α-quartz SiO2 (P3221), Ge on Si's site next to S on O's site / PBE0 (remark: Ge_Si–S_O(+3) may not be converged; the host may rearrange around Ge_Si–S_O(+3)) / (+1/+3) thermodynamic transition level above the valence band edge 0.86 eV
Cu2InGaTe2Se2 (C2, monoclinic), (11-1) facet, terminated by Se over In, from the bulk band edges / r2SCAN+rVV10 / valence band maximum below the vacuum level 5.09 eV
LiRaYS3 (Cmcm, orthorhombic) / r2SCAN / calculated smallest same-k valence-to-conduction gap with SOC 2.54 eV
InP/In0.6875Ga0.3125As0.375P0.625 on InP(001) / HSE06+SOC / conduction band offset (In0.6875Ga0.3125As0.375P0.625 relative to InP) -0.119 eV / valence band offset (InP relative to In0.6875Ga0.3125As0.375P0.625) -0.228 eV / calculated band gap of InP 1.38 eV / calculated band gap of In0.6875Ga0.3125As0.375P0.625 1.04 eV
NiAg8 (I4/mmm, tetragonal) / HSE06 / average volume per atom 16.9 Å^3/atom
ZrRu4Ga3 (P4/mmm, tetragonal) / r2SCAN / resistivity ρ at 300 K 19.3 μΩ-cm
W5B21 (P63/m, hexagonal) / BLYP (remark: in the model cell's axes, which needn't be the real crystal's) / C11 573 GPa / C12 99.5 GPa / C13 132 GPa / C33 484 GPa / C44 234 GPa / C66 237 GPa
Cs2PbF4 (I4/mmm, tetragonal) / r2SCAN / average Bader charge of Cs 0.91 e / average Bader charge of Pb 1.56 e / average Bader charge of F -0.84 e
Cs3CoBr5 (I4/mcm, tetragonal), (101) facet, terminated by half a plane of Br over Br and Cs, from the bulk band edges / r2SCAN+U+rVV10 / valence band maximum below the vacuum level 6.56 eV
Cs6Br2Cl3F (C2/m, monoclinic) / r2SCAN+rVV10 / VB1–VB2 splitting 0.00 eV
InxGa1−xSe (x = 0.5) (R3m, rhombohedral), random solid solution / HSE06 / calculated band gap in the presence of spin-orbit coupling 1.41 eV / calculated bandgap bowing coefficient b 0.28 eV
K2AgZnCl5 (Cmc21, orthorhombic) / r2SCAN+rVV10 / enthalpy of formation -1.65 eV atom⁻¹
YZnAsO (P4/nmm, tetragonal), Li at the Zn position (LiZn) / DD-RSH-CAM / (-1/0) thermodynamic transition level above the valence band edge 0.00 eV / (-1/0) thermodynamic transition level below the conduction band edge 1.86 eV
C14H12N2O4 (P-1), at 3 GPa / LDA / average volume per atom 7.5 Å^3/atom [observed: C14H12N2O4 (P-1) at ambient pressure: volume = 9.58 Å³/atom (150 K, diffraction)]
Pd2Au7 (P-31m, trigonal) / r2SCAN / enthalpy of formation -0.06 eV atom⁻¹
Al3In2As5 (Imm2, orthorhombic) / PBE0 / wavenumber of the lowest-lying optical phonon at the Brillouin zone centre (negative if imaginary) 53.92 1/cm